Calculated properties

compound  space group  case  lab value  method  remark  result
rhombohedral HfNb3O6 (hafnium niobium oxide)  R-3  -  -  r2SCAN with HSE06 band edges  only lower bounds  n-type doping limit (E_CBM − EF) -0.32 eV
tetragonal RaLi2GeS4  I-42m  -  -  r2SCAN  -  heat of formation -1.42 eV per atom
monoclinic In4S2Se3Te  Pm  -  -  PET-MAD-S 1.6+D3(BJ) (machine-learned potential)  -  volume 26.2 Å^3/atom
orthorhombic RuAsP  Pmn21  -  -  r2SCAN  -  electron Fröhlich coupling constant 0.334; Eb (electron polaron) 13 meV; e⁻ polaron eff. mass 0.77 m_0; Fröhlich polaron coupling constant for holes 0.236; Eb (hole polaron) 9.5 meV; m* (hole polaron) 0.41 m_0
monoclinic MnZn4OS4  Cm  -  -  r2SCAN  -  ω_max 489 cm⁻¹; highest zone-center longitudinal optical phonon frequency 488 cm⁻¹; average phonon frequency 226 cm⁻¹; θD (from mean phonon frequency) 434 K; largest phonon DOS gap 55 cm⁻¹; zero-point vibrational energy (ZPVE) 42.1 meV atom⁻¹
trigonal TmK3Sb2O6  P-3m1  -  -  r2SCAN  4f levels left out  ΔE_hull 0.0 meV atom⁻¹; density 4.72 g cm⁻³; heat of formation with spin-orbit effects included -2.198 eV per atom
orthorhombic BaSrMgS3 (barium strontium magnesium sulfide)  Pnma  -  -  r2SCAN+rVV10  -  m*_DOS (electrons) 0.54 m_0; Nc at room temperature 9.9e+18 cm⁻³; energy separation to the next conduction band 0.16 eV; hole effective mass mh* 1.5 m_0; mh* (DOS) 2.7 m_0; Nv at room temperature 1.1e+20 cm⁻³
kesterite ZnCu2GeTe4  -  H interstitial, growth conditions most conducive to defect formation  -  r2SCAN+rVV10 with HSE06 band edges  -  defect formation enthalpy with the Fermi energy at midgap 1.84 eV
orthorhombic intermetallic Y3Rh3Ga8 (100) surface  Immm  Y3Rh3Ga8-terminated, with Y3Rh3Ga8 beneath  -  r2SCAN  -  change in distance of the outermost Ga atoms from the slab midplane on relaxation 0.19 angstrom
monoclinic MgPt2Si2 (magnesium platinum silicide)  C2/m  -  -  PBEsol  -  resistivity ρ at 300 K 21.4 uOhm cm
orthorhombic VCoGe (vanadium cobalt germanide)  Pnma  -  -  r2SCAN+rVV10  -  volume 12.5 Å^3/atom
CrB-type CaSi  Cmcm  -2% uniaxial strain along [100]  CaSi (Cmcm): highest zone-centre phonon = 355.9 cm⁻¹ (film, micro-Raman at room temperature)  HSE06  without LO-TO splitting  highest-frequency Γ mode without LO–TO splitting 387 cm⁻¹
trigonal AcPaPt2Ge2 (actinium protactinium platinum germanide)  P-3m1  -  -  r2SCAN  -  R at λ = 450 nm 41 %; R at λ = 550 nm 46 %; R at λ = 633 nm 53 %; R at λ = 650 nm 52 %
cubic intermetallic NbVMoFe  F-43m  -  -  r2SCAN  -  average Bader volume per Nb atom 14.7 Å3; average Bader volume per V atom 11.2 Å3; average Bader volume per Mo atom 18.5 Å3; average Bader volume per Fe atom 14.5 Å3
orthorhombic LiDyO2 (lithium dysprosium oxide)  Pnma  -  -  r2SCAN  -  root-mean-square displacement of Li along one axis at 0 K 0.083 angstrom; root-mean-square displacement of Dy along one axis at 0 K 0.030 angstrom; root-mean-square displacement of O along one axis at 0 K 0.055 angstrom
rhombohedral intermetallic CaScBi2  R-3m  -  -  r2SCAN+rVV10  -  real part of the dielectric function at 633 nm 2.5; dielectric loss factor ε″ at 633 nm wavelength 11
orthorhombic intermetallic SrCa4Ir  Immm  -  -  r2SCAN  -  average net Bader charge per Sr atom 0.74 e; average net Bader charge per Ca atom 0.69 e; average net Bader charge per Ir atom -3.52 e
LaMgSi3  Cmcm  -  -  r2SCAN  -  R at λ = 450 nm 46 %; R at λ = 550 nm 49 %; R at λ = 633 nm 55 %; R at λ = 650 nm 57 %
beta-HfB2O5  -  -  bulk modulus = 223 GPa (single crystal, synchrotron single-crystal X-ray diffraction in a diamond anvil cell)  vdW-DF3-opt2  -  bulk modulus B 232 GPa
rhombohedral GeSb2Te4(0001)/trigonal HfSe2(0001) interface  -  -  -  r2SCAN+rVV10  -  W_sep 0.25 J m-2; shortest nearest-neighbour distance across the interface 3.66 angstrom; interface dipole -0.22 eV
monoclinic intermetallic MgPd2In6  C2/m  -  -  r2SCAN  -  interband part of Im ε(ω) at a photon energy of 3 eV 9.2; interband part of Im ε(ω) at a photon energy of 5 eV 4.2
rhombohedral intermetallic La3Rh2Ir7  R-3m  -  -  r2SCAN  -  bulk modulus B 196 GPa
hexagonal Mo13P3N12  P-62m  -  -  r2SCAN+rVV10  -  volume 11.3 Å^3/atom
hexagonal intermetallic MoNi3Pt3  P63/m  -  -  r2SCAN  -  lightness (L*) 85; color coordinate a* 1; b* (CIELAB color) 2; CIELAB chroma C* 2
tetragonal SrSc2O2 (strontium scandium oxide)  I4/mmm  (103) face  -  PBEsol  -  work function 2.94 eV
tetragonal intermetallic Ca2AgAu4Al3  P-4m2  -  -  r2SCAN  -  (ρλ)_max (worst transport axis) 23.6 ×10⁻¹⁶ Ω m²
orthorhombic NaBiZr2O6 (sodium bismuth zirconium oxide)  Imm2  -  -  PBEsol  without LO-TO splitting  highest-frequency Γ mode without LO–TO splitting 766 cm⁻¹
Cr3Si-type AlNb3  -  -  longitudinal speed of sound = 5.76 km/s (polycrystal, 300 K), Debye temperature = 283 K (A15)  r2SCAN  -  vL 5.37 km/s; transverse speed of sound 2.09 km/s; Debye temperature TD 262 K
C13H9CoNO5  Imma  -  -  r2SCAN+rVV10  -  number of electrons in occupied 2p states per C atom 2.5; DOS-weighted average of E − E_VBM over occupied C 2p states -6.36 eV; number of electrons in occupied 2p states per O atom 4.7; DOS-weighted average of E − E_VBM over occupied O 2p states -4.89 eV
orthorhombic Mg2AsN3  Cmc21  -  -  HSE06  -  computed direct band gap 4.22 eV; computed band-gap energy (incl. SOC) 4.10 eV
rhombohedral Sn2CuIr2ZrHfLi  R3m  temperature: 300  -  r2SCAN+rVV10  -  c-axis κ_lat at room temperature from first-principles Boltzmann transport (r²SCAN) 1.14 W m-1 K-1
monoclinic Ag2BaSiSe2S2  C2  -  -  r2SCAN+rVV10 shifted to the HSE06 gap  -  refractive index n (λ → ∞) 2.47; electronic part of the relative permittivity (εel) 6.10; refractive index at 589 nm 2.64; Δn (long-wavelength limit) 0.137; birefringence (λ = 589 nm) 0.169; photon energy at which the direct absorption coefficient reaches 1 μm⁻¹ 2.89 eV